Simulation summary

CdHfZn4 [P6/mmm] was studied in PET-OMAD-S (machine-learned potential) (remark: without LO-TO splitting), where its top optical phonon equals 221 cm⁻¹.
CoIr3 [I4/mmm] was studied in PBEsol+DMFT, where its largest lasting moment of a d shell in the paramagnet equals 0.490 μB, its largest instantaneous moment of a d shell equals 1.564 μB and its mass enhancement of the quasiparticles equals 1.344.
LuTa7O19 [P-6c2] was studied in r²SCAN, where its largest longitudinal e equals 0.06 C/m², its largest longitudinal d equals 1.1 pC/N, its largest shear d equals 2.3 pC/N, its size of hydrostatic d equals 0.0 pC/N, its largest longitudinal g equals 4.3 mV m/N and its largest thickness coupling k2 equals 0.0 %.
stishovite (SiO2) [P4_2/mnm] was studied in HSE06, where its calculated least direct gap equals 7.77 eV, its density equals 4.29 g/cm³ and its energy above competing phases equals 177 meV/atom. Experiment gives it an optical gap of 8.75 eV (single crystal, 290 K, optical absorption threshold) and a density of 4.291 g/cm³ (stishovite, 296 K, X-ray diffraction).